Computed values

orthorhombic KSrPS4 [Pnma, #62] / r2SCAN+rVV10 / volume 25.8 Å³ per atom; vs expt.: volume = 26.11 Å³/atom (220 K, diffraction)